First-principles data

Be-doped GaSb (10^16.5 cm⁻³) grown at 700 °C with an anion share of 1 by VASP (PBEsol with hybrid band edges) (remark: in holes, at the solubility limit) -> doping limit in cm⁻³ (log10) 20.13
Nb2CSn MAX phase by DFT (r2SCAN) -> ΔHf -0.51 eV per atom
CdAuSeCl (C2/m) by r2SCAN+rVV10 (remark: without LO-TO splitting) -> highest optical phonon frequency at Γ 248 cm⁻¹
NaZnAs (Pnma) by r2SCAN+rVV10, averaged at 300 K -> average effective mass of holes 0.70 mₑ
CsAlTi2O6 (I4_1/a) by r2SCAN+rVV10 -> average volume per atom 18.2 Å3/atom
SrPd2Ge2 (I4/mmm) by r2SCAN+rVV10 -> calculated density 7.55 g/cc, energy above the lowest-energy combination of other phases -33 meV atom⁻¹, energy of cohesion 4.53 eV per atom, DOS at EF 0.53 per eV per atom
gallium arsenide by DFT (r2SCAN) -> average volume per atom 22.9 Å3/atom [experimental value: volume 22.59 Å³/atom (diffraction)]
rubidium hydride (Fm-3m), with the lattice vectors of KH by AM05 -> computed Eg 2.64 eV